First-principles data

At the WC level, intermetallic WMoSn (space group I4/mmm) shows a DOS within ~0.2 eV of EF of 0.352 states/eV per atom.
According to r2SCAN meta-GGA, the (010) face of Pd₃In₂As (palladium indium arsenide) (space group Cmc2₁) (10.2 Å thick) has a DOS within ~0.2 eV of EF of 0.522 states/eV per atom.
According to r2SCAN+rVV10, La₄AsP₂S (space group Imma) has a principal EFG component Vzz at the As site of 0.98 ×10²¹ V/m², a ηQ(As) of 0.70, a size of the As NMR quadrupolar coupling CQ of 7.36 MHz, a position of the highest-frequency peak in the arsenic NQR spectrum of 3.97 MHz, a principal EFG component Vzz at the S site of 0.56 ×10²¹ V/m² and a ηQ(S) of 0.77.
At the r2SCAN meta-GGA level, intermetallic SrMgPt (space group Pnma) shows an interband imaginary permittivity ε″ at 0.5 eV of 39, an interband imaginary permittivity ε″ at 0.75 eV of 33, an interband imaginary permittivity ε″ at 1 eV of 24, an interband imaginary permittivity ε″ at 1.25 eV of 28, an interband imaginary permittivity ε″ at 1.5 eV of 26 and an interband imaginary permittivity ε″ at 2 eV of 15.
According to r2SCAN meta-GGA, intermetallic Ti₄Fe (space group I4/mmm) has a principal EFG component Vzz at the Fe site of -0.28 ×10²¹ V/m² and a ηQ(Fe) of 0.30.
According to r2SCAN meta-GGA, intermetallic Zr₃Mn₂Cu (space group P4/mmm) (remark: metallic, and in good metals electrons carry most of the heat) has a Pugh ratio (K/G) of 2.42, a longitudinal sound velocity of 4.62 km s⁻¹, a transverse elastic wave velocity vt of 2.38 km s⁻¹, a Debye-averaged speed of sound of 2.67 km s⁻¹, a Debye temperature θD of 300 K and a lower limit of lattice thermal conductivity of 0.75 W/(m K).
At the r2SCAN meta-GGA level, C₁₀H₁₆Ag₂Br₄N₄ (space group P2₁/c) shows a r2SCAN band gap without spin-orbit coupling of 3.20 eV.
According to r2SCAN meta-GGA, Ni9ZnAs2 (space group I4/mmm) has a principal EFG component Vzz at the Zn site of -0.59 ×10²¹ V/m², a ηQ(Zn) of 0.00, a size of the Zn NMR quadrupolar coupling CQ of 1.75 MHz, a position of the highest-frequency peak in the zinc NQR spectrum of 0.525 MHz, a principal EFG component Vzz at the As site of 0.46 ×10²¹ V/m² and a ηQ(As) of 0.00.
At the r2SCAN+rVV10 with HSE06 band edges level, Sm on In's site in In2TeSe4 (space group I4/m) (in the growth that favours it most) (remark: further charges may be stable) shows a ΔEf(q = 0) with the Fermi energy at the VBM of 1.17 eV.
At the r2SCAN+rVV10 with HSE06 band edges level, a tetragonal Cu₂CdGeTe₄(001)/cubic Si(100) junction shows a barrier height for holes going from Cu₂CdGeTe₄ to Si of 0.452 eV and a barrier height for electrons going from Si to Cu₂CdGeTe₄ of -0.138 eV.
At the r2SCAN with HSE06 band edges level, P vacancy in In3AlP4 (space group P-43m) (remark: further charges may be stable) shows a (+1/+3) transition level above the valence band of 0.22 eV, a (+1/+3) transition level below the conduction band of 1.78 eV, a (−1/+1) transition level above the valence band of 1.24 eV and a (−1/+1) transition level below the conduction band of 0.77 eV.
According to r2SCAN meta-GGA, SrTmCuSe₃ (strontium thulium copper selenide) (space group Cmcm) has a principal EFG component Vzz at the Sr site of 1.99 ×10²¹ V/m², a ηQ(Sr) of 0.96, a size of the Sr NMR quadrupolar coupling CQ of 14.7 MHz, a position of the highest-frequency peak in the strontium NQR spectrum of 2.25 MHz, a principal EFG component Vzz at the Cu site of 1.05 ×10²¹ V/m² and a ηQ(Cu) of 0.66.
At the GGA-PBEsol level, VMo3 (space group Immm) shows a mean atomic volume of 15 Å³ per atom.
According to SevenNet-l3i5 (machine-learned potential), InAsO4 (space group P21/c) has a VRH shear modulus G of 89.36 GPa, a VRH Young's modulus of 226.8 GPa, a Poisson's ratio (Voigt–Reuss–Hill average) of 0.269, a longitudinal sound velocity vl (polycrystalline) of 6.737 km s⁻¹, a polycrystalline shear wave velocity of 3.786 km s⁻¹ and a Debye temperature ΘD from the average sound velocity of 559.5 K.
At the DSH level, arsenic substituting for oxygen (3-fold site) in orthorhombic InLaO₃ (space group Pnma) (substitution level 1/24) shows a calculated E_LUMO − E_HOMO of 2.148 eV, a total spin magnetic moment of the cell of 1 μ_B and a largest single-site spin moment (m_max) of 0.437 μ_B.
At the revPBE+D3 level, Pb₂V₃O₁₈Se₅ (space group Pnma) (remark: D3 may have made this false) shows a unit-cell edge length a of 16.894 angstrom, a unit cell dimension b of 10.848 angstrom and a c lattice constant of 9.069 angstrom. In the lab, it shows a = 17.013, b = 10.71, c = 9.059 Å (293 K, diffraction, on the paper's own axes).
At the r2SCAN meta-GGA level, Sc2Ir3Al9 (space group C2/c) shows a plasma frequency of 3.32 eV, an RMS Fermi velocity of 4.54 ×10⁵ m/s, a product of electrical resistivity ρ and carrier mean free path λ of 21.9 ×10⁻¹⁶ Ω m², a minimum plasma energy ħω_p of 2.24 eV, a maximum plasma frequency of 3.81 eV and a figure of merit ρλ along the optimal transport axis of 17.3 ×10⁻¹⁶ Ω m².
At the r2SCAN meta-GGA level, intermetallic Nb₆MnGa₂ (space group P6̄2m) shows a shear modulus of 74.8 GPa, an E-modulus of 195 GPa, a negative ratio of transverse to axial strain of 0.30, a crystallographic density Dx of 8.28 g/cc, a B of 165 GPa and a universal anisotropic index of 0.24.
At the r2SCAN+rVV10 level, Rb₄Tl₃AgCl₈ (rubidium thallium silver chloride) (space group R3̄m) shows a 4p orbital population per Rb atom (occupied states) of 6.0, a band center ε_4p − E_VBM of occupied Rb states of -9.32 eV, a 6s orbital population per Tl atom (occupied states) of 1.9, a band center ε_6s − E_VBM of occupied Tl states of -2.98 eV, a 6p orbital population per Tl atom (occupied states) of 0.8 and a 4d orbital population per Ag atom (occupied states) of 10.
According to r2SCAN meta-GGA, Ag₃InCl₆ (silver indium chloride) (space group P2₁/c) has a dNN(In–Cl) of 2.52 angstrom and a dNN(Ag–Cl) of 2.63 angstrom.
According to r2SCAN+rVV10, SiAsCl (space group R3m) has a heat of formation of -0.7 eV per atom.
At the r2SCAN meta-GGA level, intermetallic HfTiCuZn (space group F4̄3m) shows an unscreened plasma energy of the conduction electrons of 3.23 eV, a lowest plasmon excitation energy of 14.48 eV, a plasmonic FOM (−Re ε/Im ε) at 633 nm of 0.06, a solar-weighted absorptance of an optically thick sample of 48 %, a luminous transmittance of a 10 nm thick film of 35 % and an average imaginary part of the interband relative permittivity (800–2500 nm) of 28.
According to r2SCAN+rVV10 with HSE06 band edges, Bi2Te3 on In2Se3-down (remark: this method failed a lab check: barrier for holes) has a barrier height for holes going from In₂Se₃-down to Bi₂Te₃ of 0.144 eV.
At the r2SCAN meta-GGA level, MgZn₂S₃ (magnesium zinc sulfide) (space group Imm2) shows a specific heat at constant volume at 298 K of 0.531 J g⁻¹ K⁻¹.
According to r2SCAN+U, ZnFeTiP₃O₁₂ (space group R3c) (T = 300 K) has a median mean free path of heat carriers of 12 nm, a median group speed of heat-conducting phonon modes of 3.5 km s⁻¹ and a median τph (heat carriers) of 3.3 ps.
At the r2SCAN meta-GGA level, intermetallic Zr₂NbIr (space group P4/mmm) shows a bulk modulus of 162 GPa.
At the HSE06 + SOC level, electrons in pyrite-type ZnSe2 (space group Pa-3) shows a S (900 K, doping 1e+18 cm⁻³) of -710 μV/K, a S (900 K, doping 1e+19 cm⁻³) of -512 μV/K, a S (900 K, doping 1e+20 cm⁻³) of -316 μV/K and a S (900 K, doping 1e+21 cm⁻³) of -136 μV/K.
According to r2SCAN+rVV10, GaAlAs₂ (gallium aluminum arsenide) (space group P2/m) has a calculated direct gap Eg,dir of 0.410 eV.
According to r2SCAN meta-GGA, CaBi₃O₁₃P₃ (space group P2₁/m) has a 6s orbital population per Bi atom (occupied states) of 1.8, a band center ε_6s − E_VBM of occupied Bi states of -8.65 eV, a 6p orbital population per Bi atom (occupied states) of 1.2, a band center ε_6p − E_VBM of occupied Bi states of -4.99 eV, a 3p orbital population per P atom (occupied states) of 1.1 and a band center ε_3p − E_VBM of occupied P states of -5.85 eV.
At the r2SCAN+rVV10 level, RbLi₂ScCl₆ (rubidium lithium scandium chloride) (space group R3̄) shows an energy above hull (E_hull) of 23 meV/atom, a cohesive energy of 3.95 eV per atom and a crystallographic density Dx of 2.21 g/cc.
According to r2SCAN+rVV10, Pm-3m TiRe(100) on Fm-3m TiN(100) has a work of separation per unit area of 5.99 J/m², a minimum atom–atom distance between film and substrate of 2.06 angstrom and a ΔΦ (TiRe relative to TiN) of 1.65 eV.
At the r2SCAN meta-GGA level, Ca3Zr2SnN6 (space group C2/m) shows a vibrational free energy F_vib at T = 50 K of 60 meV/atom, a vibrational free energy F_vib at T = 100 K of 59 meV/atom, a vibrational free energy F_vib at T = 200 K of 51 meV/atom, a vibrational free energy F_vib at T = 298 K of 35 meV/atom, a vibrational free energy F_vib at T = 600 K of -53 meV/atom and a vibrational free energy F_vib at T = 1000 K of -225 meV/atom.